Computed values

DFT-r2SCAN run on YPS4 (I-4), on the lattice of InPS4 finished: calculated band gap Eg = 2.49 eV
GW (G0W0@PBE) run on yttrium platinum antimonide (F-43m) finished: calculated band gap Eg = 0.69 eV; vs measured: band gap = 0.16 eV (high-temperature resistivity)
DD-RSH-CAM with spin-orbit coupling run on BeTe (P63mc) finished: calculated band gap Eg = 2.82 eV; vs measured: BeTe (zinc blende, F-43m): band gap = 2.8 eV (300 K, indirect, optical reflection)
HSE06@PBE run on hexagonal diamond silicon, +2.25% shear strain between [1-100] and [11-20] finished: calculated band gap Eg = 0.70 eV; vs measured: unstrained Si (4-layer polytype, P63/mmc): band gap = 1.2 eV (optical transmission)
r²SCAN+rVV10 run on Rb2NaAu3Bi2 (C2/m) finished: calculated band gap Eg = 0.82 eV
DFT-PBEsol run on cubic boron arsenide, +1.2% biaxial strain in the (110) plane finished: calculated band gap Eg = 0.98 eV; vs measured: unstrained BAs (cubic (zinc blende), F-43m): band gap = 1.82 eV (single crystal, 300 K, UV-visible absorption)
DFT (LDA) run on YAg₄ (I4/m) finished: calculated band gap Eg = 0.00 eV
DFT-HSE06 run on KSrCeBiO₆ (F-43m) finished: calculated band gap Eg = 3.65 eV
DFT-HSE06 run on Li₂MgGe (P6₃mc) finished: calculated band gap Eg = 0.00 eV
r²SCAN+rVV10 run on Cd3MnSe4 (P3m1) finished: calculated band gap Eg = 1.26 eV
DFT-HSE06 run on Mn₄Se₃S (P-43m) finished: calculated band gap Eg = 3.17 eV
DFT-PBEsol run on TaVO₅ (P2/m) finished: calculated band gap Eg = 0.58 eV
r²SCAN+rVV10 run on NO₂Br (Cmc2₁) finished: calculated band gap Eg = 2.71 eV
DFT-PBE run on hcp lithium metal, -1.5% uniaxial strain along [0001] finished: calculated band gap Eg = 0.00 eV; vs measured: unstrained Li (bcc, Im-3m): band gap = 0 eV (a metal, no gap)
DFT-HSE06 run on RbZn₄As₃ (P6₃/mmc) finished: calculated band gap Eg = 0.31 eV; vs measured: RbZn4As3 (P4/mmm): band gap = 0.58 eV (polycrystal, Arrhenius fit of intrinsic resistivity above 595 K)
DFT-HSE06 run on HfBr₂F₂ (P4/mmm) finished: calculated band gap Eg = 3.81 eV
DFT-HSE06 run on sodium trifluorostannate (R3c) finished: calculated band gap Eg = 5.18 eV
HSEsol run on Y₃Sc₂InN₆ (P2/m) finished: calculated band gap Eg = 1.49 eV
DFT-PBE run on LaVBN (P4/nmm), on the lattice of LaNiBN finished: calculated band gap Eg = 0.00 eV
DFT (LDA) run on TiRu (R-3m) finished: calculated band gap Eg = 0.00 eV; vs measured: TiRu (B2, Pm-3m): band gap = 0 eV (a metal, no gap)
r²SCAN+rVV10 run on TiNbCu₂Ga₄ (I4/mmm) finished: calculated band gap Eg = 0.00 eV
DFT-HSE06 run on Cs₃Sc(AsO₄)₂ (P-3m1) finished: calculated band gap Eg = 5.85 eV
DFT-HSE06 run on potassium bismuth sulfide (R-3m) finished: calculated band gap Eg = 2.14 eV; vs measured: optical gap = 1.55 eV (at room temperature, by diffuse reflectance, on a powder)
PBE0 run on InAl₂N₃ (P3m1), on the lattice of GaAl2N3 finished: calculated band gap Eg = 3.48 eV